We ran an independent-particle absorption spectrum (r2SCAN, shifted to HSE06's gap) on calcite-type InBO$_3$ (gap: HSE06, wavelength: 589, thickness: 500) and found that its calculated absorption onset offset E$_{onset}$ − E$_g$ is 0.53 eV, its RI at 589 nm is 1.81 and its double refraction for 589 nm light is 0.082. As measured, it has a refractive index of 1.8488 (in the basal plane, minimum-deviation prism).